First-principles data

r2SCAN, from the Fermi surface predicts that Ti4Ta2C5 in C2/m, No. 12 has a mean free-carrier plasma frequency ω_pl of 3.64 eV.

r2SCAN, from the Fermi surface predicts that ScHfSi2 in Amm2, No. 38 has a mean free-carrier plasma frequency ω_pl of 3.52 eV.

r2SCAN, from the Fermi surface gives CrB-type scandium monosilicide a mean free-carrier plasma frequency ω_pl of 4.05 eV.

r2SCAN, from the Fermi surface predicts that Pd2Si (palladium silicide) in I4/mmm, No. 139 has a mean free-carrier plasma frequency ω_pl of 7.10 eV. Experiment gives Pd2Si (P-62m) a plasma energy of 2.8 eV (Drude fit to optical constants).

r2SCAN, from the Fermi surface gives KTa2RuTe3 in Pm, No. 6 a mean free-carrier plasma frequency ω_pl of 1.59 eV.

r2SCAN, from the Fermi surface predicts that spinel LiTi2O4 has a mean free-carrier plasma frequency ω_pl of 2.22 eV.

r2SCAN, from the Fermi surface gives Pt2RhGe in I4/mcm, No. 140 a mean free-carrier plasma frequency ω_pl of 3.25 eV.

r2SCAN, from the Fermi surface gives KBaBi2O6 in I-42m, No. 121 a mean free-carrier plasma frequency ω_pl of 3.84 eV.

r2SCAN+rVV10, from the Fermi surface predicts that Lu3As2Se in Immm has a mean free-carrier plasma frequency ω_pl of 4.51 eV.